{"compound": "Li2SiSe3", "space_group": "Imm2", "method": "DFT (r2SCAN)", "lowest optical phonon at the zone centre (negative if imaginary) [cm⁻¹]": 56.36}
{"compound": "NaPuO5As", "space_group": "C2/c, #15", "method": "DFT (r2SCAN)", "mean electron mass [electron masses]": 5.10}
{"compound": "Ga2YLaO6", "space_group": "Pmn2_1, #31", "method": "r2SCAN+rVV10", "density [g/cm³]": 6.77, "energy above competing phases [meV/atom]": 25, "cohesive energy [eV/atom]": 6.22}
{"compound": "A15 PtV3", "space_group": "Pm-3n, #223", "system": "uniaxial strain ∥ [110]: -0.75%", "method": "WC", "calculated band gap [eV]": 0.0, "lab value": "unstrained PtV3 (Pm-3n): band gap = 0 eV (a metal, no gap)"}